With r2SCAN, we obtain for MoB2 (molybdenum diboride) (#194) (constrained to the CrB2 lattice) (remark: without LO-TO splitting) a top zone-centre optical mode of 1085 cm⁻¹.
With r2SCAN, we obtain for K2ZnCl4 (potassium tetrachlorozincate) (#139) (constrained to the Rb2ZnCl4 lattice) (remark: without LO-TO splitting) a top zone-centre optical mode of 218 cm⁻¹.
Calculations on Ba2IrCu (#160) with r2SCAN (remark: without LO-TO splitting) yield a top zone-centre optical mode of 184 cm⁻¹.
With r2SCAN+rVV10, we obtain for Sr2CaSnSe4 (#10) (remark: without LO-TO splitting) a top zone-centre optical mode of 204 cm⁻¹.
With r2SCAN, we obtain for Pd2NiSn (P4/nmm) (remark: without LO-TO splitting) a top zone-centre optical mode of 224 cm⁻¹.
With r2SCAN, we obtain for TiV2Se4 (#12) (remark: without LO-TO splitting) a top zone-centre optical mode of 263 cm⁻¹.
Calculations on MnCoNiAl (#216) with PBEsol (remark: without LO-TO splitting) yield a top zone-centre optical mode of 340 cm⁻¹.
With PET-OMat-S (machine-learned potential), we obtain for LaAgInGa2 (#44) (remark: without LO-TO splitting) a top zone-centre optical mode of 210 cm⁻¹.
With r2SCAN+rVV10, we obtain for Bi2MgF12 (#2) (remark: without LO-TO splitting) a top zone-centre optical mode of 602 cm⁻¹.
Calculations on MoAl5 (R32) with MACE-MPA-0 (machine-learned potential) (remark: without LO-TO splitting) yield a top zone-centre optical mode of 339 cm⁻¹.
With PBEsol, we obtain for Sc3BiS6 (P21/m) (remark: without LO-TO splitting) a top zone-centre optical mode of 355 cm⁻¹.
Calculations on CaGe(SO4)3 (#161) with r2SCAN (remark: without LO-TO splitting) yield a top zone-centre optical mode of 1378 cm⁻¹.
Calculations on InB3Sb2As2 (#38) with HSE06 (remark: without LO-TO splitting) yield a top zone-centre optical mode of 626 cm⁻¹.
With SevenNet-l3i5 (machine-learned potential), we obtain for ZrNi2Si2 (I4/mmm) (+2.4% biaxial strain in the (001) plane) (remark: without LO-TO splitting) a top zone-centre optical mode of 477 cm⁻¹.
Calculations on Sc5Ag4Zn (P4/mmm) with PET-OMAD-S (machine-learned potential) (remark: without LO-TO splitting) yield a top zone-centre optical mode of 214 cm⁻¹.
Calculations on RbCa2Cl5 (#71) (under an applied pressure of 3 GPa) with r2SCAN (remark: without LO-TO splitting) yield a top zone-centre optical mode of 294 cm⁻¹.
With PBEsol, we obtain for Sr2Ir2AlSi (P4mm) (-4.5% biaxial strain in the (001) plane) (remark: without LO-TO splitting) a top zone-centre optical mode of 395 cm⁻¹.
Calculations on Ruddlesden-Popper SrLa2Al2O7 with r2SCAN (remark: without LO-TO splitting) yield a top zone-centre optical mode of 759 cm⁻¹.
With r2SCAN, we obtain for GaAl2P3 (#119) (-1% equibiaxial strain in (001)) (remark: without LO-TO splitting) a top zone-centre optical mode of 468 cm⁻¹.
With r2SCAN, we obtain for wurtzite beryllium telluride (remark: without LO-TO splitting) a top zone-centre optical mode of 501 cm⁻¹. Experimentally, BeTe (F-43m) has a highest zone-centre phonon of 461 cm⁻¹ (film, Raman scattering).
Calculations on Nb4Cr (I4/m) with r2SCAN (remark: without LO-TO splitting) yield a top zone-centre optical mode of 234 cm⁻¹.
With r2SCAN, we obtain for InAl3Ga3P4Sb3 (Cm) (remark: without LO-TO splitting) a top zone-centre optical mode of 425 cm⁻¹.
With r2SCAN, we obtain for KTaAs2 (#122) (+0.8% equibiaxial strain in (001)) (remark: without LO-TO splitting) a top zone-centre optical mode of 299 cm⁻¹.
Calculations on Lu2MoO6 (#121) with PET-OMat-S (machine-learned potential) (remark: without LO-TO splitting) yield a top zone-centre optical mode of 884 cm⁻¹.